Computed values

## orthorhombic BiGa2O8Sb in Cmmm
PBEsol results
remark: without LO-TO splitting
maximum zone-center phonon frequency (no LO-TO splitting): 727 1/cm

## Pb2CdO2Br2 in C2/m
r2SCAN+rVV10 results
remark: without LO-TO splitting
maximum zone-center phonon frequency (no LO-TO splitting): 460 1/cm

## SrCa4CdTe6 in C2/m
rev-vdW-DF2 results
remark: without LO-TO splitting
maximum zone-center phonon frequency (no LO-TO splitting): 208 1/cm

## tetragonal Au3RhTi4 in I4/mmm
PBEsol results
remark: without LO-TO splitting
maximum zone-center phonon frequency (no LO-TO splitting): 278 1/cm

## MgLa2Zn in Fm-3m
MACE-MPA-0 (machine-learned potential) results
remark: without LO-TO splitting
maximum zone-center phonon frequency (no LO-TO splitting): 196 1/cm

## C4HClN2S2 in P21/c, at 0.5 GPa
HSE06+D3(BJ) results
remark: without LO-TO splitting
maximum zone-center phonon frequency (no LO-TO splitting): 3200 1/cm

## rhombohedral Cu3Pt2 in R-3m
MEAM (force field) results
remark: without LO-TO splitting
maximum zone-center phonon frequency (no LO-TO splitting): 189 1/cm

## orthorhombic GdS3Sc in Pnma
r²SCAN results
remark: without LO-TO splitting
maximum zone-center phonon frequency (no LO-TO splitting): 358 1/cm

## orthorhombic AgBi2In2Pd in F222
PBEsol results
remark: without LO-TO splitting
maximum zone-center phonon frequency (no LO-TO splitting): 158 1/cm

## LaNiBN in P4/nmm
PET-OMAD-S (machine-learned potential) results
remark: without LO-TO splitting
maximum zone-center phonon frequency (no LO-TO splitting): 1084 1/cm

## Hf2ZrCN2 in P3m1
HSE06 results
remark: without LO-TO splitting
maximum zone-center phonon frequency (no LO-TO splitting): 614 1/cm

## trigonal BiO6SbSr in P312
PBEsol results
remark: without LO-TO splitting
maximum zone-center phonon frequency (no LO-TO splitting): 618 1/cm

## rhombohedral AlInMgO4 in R3m, +1% [0001] uniaxial strain
PBEsol results
remark: without LO-TO splitting
maximum zone-center phonon frequency (no LO-TO splitting): 690 1/cm

## tetragonal AuGaMg6 in I4/mmm
PBEsol results
remark: without LO-TO splitting
maximum zone-center phonon frequency (no LO-TO splitting): 256 1/cm

## tetragonal Ge2O7Y2
r²SCAN results
remark: without LO-TO splitting
maximum zone-center phonon frequency (no LO-TO splitting): 887 1/cm

## wolframite InO4Ta in P2/c, -1% (001) biaxial strain
HSE06 results
remark: without LO-TO splitting
maximum zone-center phonon frequency (no LO-TO splitting): 844 1/cm
experimental value: unstrained InO4Ta (P2/c): highest zone-centre phonon 829 cm⁻¹ (powder, Raman scattering)

## Sc2S2Se in Immm
PET-OMAD-S (machine-learned potential) results
remark: without LO-TO splitting
maximum zone-center phonon frequency (no LO-TO splitting): 319 1/cm

## Cs2TlCl3 in Immm, +1.5% biaxial strain in the (001) plane, other dimensions held
HSE06 results
remark: without LO-TO splitting
maximum zone-center phonon frequency (no LO-TO splitting): 117 1/cm

## monoclinic CaK2S4Zr in P2/m
PBEsol results
remark: without LO-TO splitting
maximum zone-center phonon frequency (no LO-TO splitting): 305 1/cm

## Y3Ag4MnS8 in C2/m
r²SCAN results
remark: has imaginary modes; without LO-TO splitting
maximum zone-center phonon frequency (no LO-TO splitting): 298 1/cm

## trigonal As2BaCaLi2 in P-3m1
PBEsol results
remark: without LO-TO splitting
maximum zone-center phonon frequency (no LO-TO splitting): 395 1/cm

## tetragonal AlGa2In2P5 in I-4m2
GFN1-xTB (tight binding) results
remark: without LO-TO splitting
maximum zone-center phonon frequency (no LO-TO splitting): 389 1/cm

## cubic Be4OS3 in P-43m
PBEsol results
remark: without LO-TO splitting
maximum zone-center phonon frequency (no LO-TO splitting): 703 1/cm

## tetragonal AgInLa6Zn4 in I4/mmm, same cell size and shape as Y6InAgZn4
r²SCAN results
remark: without LO-TO splitting
maximum zone-center phonon frequency (no LO-TO splitting): 174 1/cm

## tetragonal O6Sc2Sr3 in I4/mmm
PET-MAD-S 1.6+D3(BJ) (machine-learned potential) results
remark: without LO-TO splitting
maximum zone-center phonon frequency (no LO-TO splitting): 668 1/cm

## tetragonal Bi2FePtZr2 in I-42d
r²SCAN results
remark: without LO-TO splitting
maximum zone-center phonon frequency (no LO-TO splitting): 239 1/cm

## tetragonal Ca3HfMoO7 in I4mm
MACE-MPA-0 (machine-learned potential) results
remark: without LO-TO splitting
maximum zone-center phonon frequency (no LO-TO splitting): 700 1/cm

## tetragonal MoRu6Ti in P4/mmm
PBEsol results
remark: without LO-TO splitting
maximum zone-center phonon frequency (no LO-TO splitting): 226 1/cm

## orthorhombic Ir6Mg5Ti in Immm
PET-OMAD-S (machine-learned potential) results
remark: without LO-TO splitting
maximum zone-center phonon frequency (no LO-TO splitting): 354 1/cm

## tetragonal BrPZn2 in I-42d, -1.5% [001] uniaxial strain
PBEsol results
remark: without LO-TO splitting
maximum zone-center phonon frequency (no LO-TO splitting): 409 1/cm

## monoclinic As2Se3 in C2/m
HSE06+D3(BJ) results
remark: without LO-TO splitting
maximum zone-center phonon frequency (no LO-TO splitting): 262 1/cm

## tetragonal NbO4Y in I4_1/amd
PBEsol results
remark: without LO-TO splitting
maximum zone-center phonon frequency (no LO-TO splitting): 896 1/cm
experimental value: NbO4Y (M fergusonite (monoclinic), C2/c): highest zone-centre phonon 832 cm⁻¹ (Raman-active modes only, Raman spectroscopy)